Calculated properties

Calculations on trigonal CdNaSb₃O₆ (space group P3, trigonal) with r²SCAN, static, by perturbation theory yield a static powder SHG coefficient of 19.39 pm/V and a static SHG coefficient d for parallel polarizations in the optimal direction of 28.57 pm/V.
Calculations on Mg3Sb2 (space group P-3m1) (at 4 GPa) with DFT (PBEsol) yield an atomic volume of 23.9 Å³ per atom. In experiments on Mg3Sb2 (P-3m1) at ambient pressure, the volume is 26.18 Å³/atom (diffraction).
With r²SCAN+U, we obtain for monoclinic Rb₂FeSO₄F₂ (space group P2₁/m, monoclinic) a density ρ of 3.62 g cm⁻³ and an energy above the lowest-energy combination of other phases of 12 meV/atom.
With r2SCAN meta-GGA, we obtain for tetragonal GaReSi (space group I4mm, tetragonal) a formation energy of -0.27 eV atom⁻¹.
With r²SCAN+rVV10, we obtain for Cs7Th6ICl30 (space group R-3) a density ρ of 4.47 g cm⁻³ and a cohesive energy of the solid of 4.44 eV atom⁻¹.
With r2SCAN meta-GGA, we obtain for tetragonal Cu₂Pt₅Mn₃ (space group P4/m, tetragonal) an atomic volume of 14.2 Å³ per atom.
With r²SCANh, we obtain for LiCaP7 (space group P212121) a theoretical direct band gap of 2.61 eV, a density ρ of 2.02 g cm⁻³ and an energy above the lowest-energy combination of other phases of 57 meV/atom.
With DFT (PBEsol), we obtain for hexagonal CdLaGe (space group P6₃mc, hexagonal) a density ρ of 7.268 g cm⁻³, a mean NN distance of 2.844 angstrom, a lattice parameter a of 4.496 angstrom, a unit-cell parameter c of 8.458 angstrom and an average Cd-site bond length (3 nearest neighbors) of 2.596 angstrom.
Calculations on PtGeP (space group Pbca) with r²SCAN+rVV10 yield a density ρ of 10.00 g cm⁻³, an energy above the lowest-energy combination of other phases of 56 meV/atom, a cohesive energy of the solid of 5.09 eV atom⁻¹ and a N(E_F) of 0.01 per eV per atom.
With DFT (PBEsol), we obtain for famatinite Cu₃SbS₄ (+0.75% shear strain between [110] and [001]) a density of states N(E) averaged over approximately E_F ± 0.2 eV of 0.265 states/eV per atom, an E(ε) − E(0) of 0.131 meV/atom and a shearing stress (τ) of 0.291 GPa.
With r²SCAN+rVV10, we obtain for monoclinic CeFr₂I₄Br₂ (space group C2/m, monoclinic) a theoretical energy gap of 0.97 eV.
With HSE06 defect energies in mass action, we obtain for WS2, doped with 10^20.68 cm⁻³ Nb, grown at 950 °C with anion share 0.9 a base-10 logarithm of the hole concentration per cm³ of 20.68 and a thermodynamic supersaturation of 0.0723 eV.